Computed values

## Gd2Y2O4TeF2 (space group I4/mmm)
DFT-HSE06 results
calculated bandgap: 2.05 eV

## palmierite-type V2Ba3O8, uniaxial strain ε = -0.5% along [1-100]
DFT-HSE06 results
calculated bandgap: 5.33 eV
measured: unstrained V2Ba3O8 (R-3m): optical gap 3.57 eV (powder, diffuse reflectance edge)

## W2Mo2SeTe7 (space group P3m1), -1% uniaxial strain along [1-100]
DFT (LDA) results
calculated bandgap: 0.41 eV

## PbAgSc (space group F-43m)
DFT-PBEsol results
calculated bandgap: 0.00 eV